Simulation summary

crystal & symmetry & system & theory & remark & result & expt. \\
\hline
PuP$_{5}$ & P2$_{1}$/m & - & DFT-r2SCAN & - & Pu spin moment magnitude (with SOC) 4.63 μ_B & - \\
AgPdSn & Pmc2$_{1}$ & fixed AgInSn cell & DFT-r2SCAN & - & computed band gap 0.00 eV & - \\
CaAl2C2 & P-3m1 & at 8 GPa & M06-SX & - & computed band gap 1.77 eV & - \\
Cs5CuO2Se & P4/mmm & - & r²SCAN+rVV10 & - & compression modulus 23 GPa & - \\
K$_{7}$PbBi$_{2}$B$_{15}$O$_{30}$ & R32 & - & DFT-r2SCAN & - & bulk modulus of elasticity 45.7 GPa & - \\
Ca2LaCu2GaO7 & Ima2 & - & r²SCAN+U & - & NN Ga–O separation 1.81 Å; NN Cu–O separation 1.94 Å; NN Ca–O separation 2.29 Å; NN La–O separation 2.45 Å & - \\
SbPO$_{4}$ (antimony phosphate) & P2$_{1}$/m & $\mathrm{O_{i}}$ & r²SCAN+rVV10 with HSE06 band edges & - & (2+/0) defect level above the top of the valence band 0.69 eV; (2+/0) defect level below the bottom of the conduction band 4.77 eV; acceptor ionization energy (0/-) 2.35 eV; (0/-) defect level below the bottom of the conduction band 3.11 eV & - \\
ScInCl$_{6}$ & C2 & - & r²SCAN+rVV10 & - & effective mass of electrons 3.00 m_0 & - \\
Cu2AsPO7 & Cm & - & r²SCAN+U & - & electron occupation of the 3p subshell per phosphorus atom 1.1; centroid of the occupied P 3p PDOS (E$_{VBM}$ = 0) -5.32 eV; electron occupation of the 2p subshell per oxygen atom 5.1; centroid of the occupied O 2p PDOS (E$_{VBM}$ = 0) -2.97 eV & - \\
LaPdAuSn & P$\bar{6}$m2 & - & DFT-r2SCAN & - & modulus of rigidity (G) 26.0 GPa; Young's modulus E 70.7 GPa; Poisson coefficient 0.36; density 10.1 g/cm³; bulk modulus of elasticity 82.5 GPa; A^U 0.21 & - \\
Sc$_{3}$PtAu$_{2}$ & P4/mmm & - & DFT-r2SCAN & - & formation energy per atom -1.01 eV atom⁻¹ & - \\
ordered TiPtGa$_{0.5}$Al$_{0.5}$ & P$\bar{6}$m2 & - & DFT-r2SCAN & - & second-order elastic constant C$_{11}$ 320 GPa; second-order elastic constant C$_{12}$ 154 GPa; second-order elastic constant C$_{13}$ 107 GPa; second-order elastic constant C$_{33}$ 212 GPa; second-order elastic constant C$_{44}$ 40.7 GPa & - \\
B2 RuGa & Pm$\bar{3}$m & - & rev-vdW-DF2 & - & formation energy per atom -0.24 eV atom⁻¹ & formation enthalpy -70.8 kJ/mol (powder, high-temperature direct synthesis calorimetry) \\
P63/mmc Ti(0001) on I-42m Zr3GeO8(101) & - & - & r²SCAN+rVV10 with HSE06 band edges & this method failed a lab check: a barrier's change between two metals on one substrate & φ$_{Bn}$ 0.84 eV; φ$_{Bp}$ 4.87 eV & - \\
Fe$_{2}$Co$_{2}$Al & R$\bar{3}$m & (0001) facet, film thickness 4.1 Å & PBEsol+DMFT & - & highest long-lived on-site d-electron moment in the paramagnetic (PM) phase 2.667 μ_B; maximum equal-time d-shell moment 2.825 μ_B & - \\
ScPtP & P2$_{1}$/m & - & DFT-r2SCAN & - & absorption cross section per particle volume (C$_{abs}$/V) for a small sphere immersed in water, 400 to 700 nm 9.8 μm²/μm³; absorption cross section per particle volume (C$_{abs}$/V) for a small sphere immersed in water, 700 to 1350 nm 3.7 μm²/μm³ & - \\
TiRe$_{2}$ & I4/mmm & - & r²SCAN+DMFT at 600 K with a fixed double counting, paramagnetic & - & paramagnetic DMFT band gap 0.0 eV; DMFT mass renormalization 1.00; electronic specific heat coefficient γ per formula unit from dynamical mean-field theory 3.7 mJ/(mol K²); largest DMFT instantaneous local moment m$_{inst}$ along the spin quantisation axis 1.55 μ_B; largest PM-state long-lived site magnetic moment along one axis calculated with DMFT 0.10 μ_B & - \\
Y6C2Se2S & C2/m & - & DFT-r2SCAN & - & bare intraband plasma frequency ħω_p 2.94 eV; lowest bare plasma energy over all polarisations 2.24 eV; lowest bulk plasmon energy 16.33 eV; solar absorptance α$_{s}$ (opaque) 63 %; T$_{lum}$ (film thickness 10 nm) 48 %; width of the hyperbolic region 0.00 eV & - \\
WCo$_{3}$Al$_{2}$ & P4/mmm & - & MACE-MPA-0 (machine-learned potential) & - & formation energy per atom -0.39 eV atom⁻¹ & - \\
ZrSe$_{2}$ (zirconium diselenide) & P$\bar{3}$m1 & - & HSE06+D3 & - & computed minimum direct band gap 1.56 eV; density 5.81 g/cm³; energy relative to competing phases -86 meV atom⁻¹ & smallest direct gap 1.61 eV, density 5.47 g/cm³ \\
SrUCl$_{6}$ & R$\bar{3}$ & - & r²SCAN+U & - & effective valence band density of states (300 K) 1.2e+21 cm^-3; energy separation to the next valence band of the same spin 0.02 eV; absolute energy difference between the majority- and minority-spin VBMs 1.39 eV & - \\
Nb$_{2}$O$_{5}$–Al$_{2}$O$_{3}$–TiO$_{2}$–GeO$_{2}$ glass (23.9 mol% Nb$_{2}$O$_{5}$, 21 mol% Al$_{2}$O$_{3}$, 29 mol% TiO$_{2}$, 26.1 mol% GeO$_{2}$) & - & - & r²SCAN+rVV10 & a learned potential made the glass; this method failed its lab check; its conductivities tend to be low & thermal conductivity at 100 K from Allen-Feldman theory 0.437 W/mK; thermal conductivity at 150 K from Allen-Feldman theory 0.617 W/mK; thermal conductivity at 200 K from Allen-Feldman theory 0.747 W/mK; thermal conductivity at 250 K from Allen-Feldman theory 0.842 W/mK; thermal conductivity at 400 K from Allen-Feldman theory 1.00 W/mK; thermal conductivity at 500 K from Allen-Feldman theory 1.06 W/mK & - \\
Ga$_{2}$AlNAs$_{2}$ & Cm & neutral $\mathrm{Vac_{As}}$ (next to 1 Al and 3 Ga), relative to the pure elements, supercell of 36 atoms & DFT-PBEsol & - & E$_{f}$ 2.66 eV & - \\
ZnTiO$_{3}$ (zinc metatitanate) & P$\bar{1}$ & - & DFT-r2SCAN & - & modulus of rigidity (G) 26.3 GPa; Young's modulus E 69.6 GPa; Poisson coefficient 0.32; density 3.80 g/cm³; bulk modulus of elasticity 57.1 GPa; A^U 2.6 & ZnTiO3 (R-3): density 5.12 g/cm³ (298 K) \\